First-principles data

## α-Ga$_{2}$O$_{3}$
DFT-r2SCAN results
highest mode slope: 4.6 cm-1/GPa
highest mode Gruneisen parameter: 1.53
least Gruneisen parameter of modes from 50 cm-1: 0.6
bulk modulus: 234 GPa
measured: bulk modulus 220 GPa (powder, synchrotron X-ray diffraction in a diamond-anvil cell)

## Ca9Pd (P63/mcm)
DFT-r2SCAN results
energy of formation: -0.15 eV per atom

## rhombohedral BiFeO$_{3}$
r2SCAN+rVV10 results
volume: 12.2 Å³ per atom
measured: volume 12.46 Å³/atom (298 K, diffraction)

## rhombohedral Fe$_{3}$Co$_{4}$Si (R$\bar{3}$m, no. 166)
DFT-r2SCAN results
largest atomic moment: 3.16 μB
magnetisation: 2.03 T
size of the spin polarisation at Fermi level: 18 %
lead of parallel spins over the best other order: 84 meV per magnetic atom

## tetragonal MgPd$_{2}$Ag (P4/mmm, no. 123)
r2SCAN+rVV10 results
calculated band gap: 0.00 eV

## tetradymite-type Bi$_{2}$Te$_{2}$Se (R$\bar{3}$m, no. 166), temperature: 600, carriers: holes, doping: 19
AMSET, without screening, in r2SCAN with spin-orbit coupling results
Seebeck coefficient with 10¹⁹ holes per cm³ at 600 K by AMSET: 66 μV/K

## Y(SeO3)Br (Pnma)
DFT-r2SCAN results
quadrupole coupling size (Br): 84.9 MHz
highest NQR line (Br): 43.2 MHz

## Au2AgCu (Cmmm)
DFT-r2SCAN results
volume: 16.1 Å³ per atom

## monoclinic C$_{11}$H$_{13}$Cl$_{2}$N$_{3}$O$_{8}$ (P2$_{1}$, no. 4)
r2SCAN+rVV10 results
electron density of states mass: 10 m_e
effective density of conduction states at 300 K: 8.3e+20 per cm³
distance to the next conduction band: 0.00 eV
hole mass: 5.3 m_e
hole density of states mass: 7.7 m_e
effective density of valence states at 300 K: 5.3e+20 per cm³

## Sc3Co2Ni (P4/mmm)
DFT-r2SCAN results
reflectance (450 nm): 46 %
reflectance (550 nm): 41 %
reflectance (633 nm): 43 %
reflectance (650 nm): 44 %

## Pt(111) on a molybdite-type MoO$_{3}$(100) substrate
r2SCAN+rVV10 results
spacing: 2.12 Å

## monoclinic Sr(SCN)$_{2}$ (C2/c, no. 15), $\mathrm{F_{S}}$ center, in equilibrium with the phases into which the crystal would decompose
r2SCAN with HSE06 band edges results
formation energy with Fermi level in mid gap: 1.69 eV

## monoclinic YCuSnSe$_{3}$ (P2$_{1}$/m, no. 11)
DFT-r2SCAN results
isochoric specific heat at 298 K: 0.285 J/(g K)

## monoclinic GaSbO$_{4}$ (C2/m, no. 12), +0.75% shear strain between [010] and [001]
MVS results
calculated band gap: 2.67 eV

## triclinic Ni$_{8}$ZnP$_{2}$ (P$\bar{1}$, no. 2)
DFT-r2SCAN results
plasma frequency: 3.29 eV
rms Fermi velocity: 2.67 ×10⁵ m/s
resistivity times mean free path: 12.8 ×10⁻¹⁶ Ω m²
lowest plasma frequency: 2.69 eV
highest plasma frequency: 3.92 eV
resistivity times mean free path along best axis: 9.42 ×10⁻¹⁶ Ω m²

## CaCu5Ga7 (Imm2)
DFT-r2SCAN results
calculated band gap: 0.00 eV